Simulation summary

Compound	Symmetry	Case	Method	Result	expt.
Cu2CdSnSeS3	#8	temp. 300 K	r²SCAN	intragrain lattice thermal conductivity along a for a grain size of 100 nm 2.6 W/m·K; lattice contribution to the thermal conductivity along b within one grain of size 100 nm 2.4 W/m·K; phonon thermal conductivity in the c direction inside one 100 nm grain 2.1 W/m·K	-
NaTlF4 (sodium thallium fluoride)	#152	-	r²SCAN	position of the strongest Raman peak 413 cm⁻¹; strongest Raman peak area as % of total spectral area 49; scattering efficiency of the most intense Raman band 180 ×10⁻⁹ per cm per sr; combined scattering efficiency of all Raman-active modes 370 ×10⁻⁹ per cm per sr; average electronic dielectric constant 2.62	-
Ir2Ga9	Pc	-	r²SCAN	maximum ρλ over the transport axes 45.2 ×10⁻¹⁶ Ω m²	-
Lu2Si2O7	Fd-3m	-	HSE06	calculated band gap Eg 6.99 eV	Lu2Si2O7 (C2/m): optical gap = 7.15 eV (10 K, exciton peak in synchrotron VUV luminescence excitation)
Pt-Rh compound Pt3Rh	#194	-	PET-OMat-S (machine-learned potential)	atomic volume 15.3 Å^3/atom	-
Tl2BaO2 (thallium barium oxide)	#166	-	r2SCAN+rVV10	hull distance 28 meV/atom; atomization energy per atom 4.08 eV/atom; ρ 8.63 g/cm³; formation energy per atom including spin-orbit coupling -1.502 eV/atom	-
Y2OS2	#14	-	r²SCAN	lattice vibrational free energy at 50 K 44 meV/atom; lattice vibrational free energy at 100 K 42 meV/atom; lattice vibrational free energy at 200 K 29 meV/atom; lattice vibrational free energy at 298 K 7 meV/atom; lattice vibrational free energy at 600 K -103 meV/atom; lattice vibrational free energy at 1000 K -306 meV/atom	-
Sr-Ga-Al compound Sr3Ga4Al2	#12	-	r²SCAN	mean net atomic charge of Sr from Bader analysis 1.32 e; mean net atomic charge of Ga from Bader analysis -1.26 e; mean net atomic charge of Al from Bader analysis 0.53 e	-